Computed values

Experiment gives unstrained SrS (Fm-3m) a band gap of 4.1 eV. When B1 strontium sulfide (+1.5% biaxial strain in the (001) plane, other dimensions held) is calculated with GW (G₀W₀@PBE), the theoretical band gap is 3.93 eV. As measured, PbS (cubic, Fm-3m) has a band gap of 0.41 eV (298 K). We ran HSE on lead sulfide (space group Cmcm, orthorhombic) and found that its theoretical band gap is 1.61 eV. We ran r²SCAN on TiNiAs (space group F-43m) and found that its theoretical band gap is 0.00 eV. In experiments on TaN (P-62m), the band gap is 0 eV (ε, hexagonal, a metal, no gap). We ran GGA-PBE on TaN (space group P-62m) and found that its theoretical band gap is 0.00 eV.